crystal & space group & method & equilibrium volume at 300 K (r2SCAN + phonons) [A^3/atom] & observed \\
\hline
alpha-Al2O3 & R-3c & r²SCAN, at 300 K with vibrations & 8.60 & volume = 8.50 Å³/atom (diffraction) \\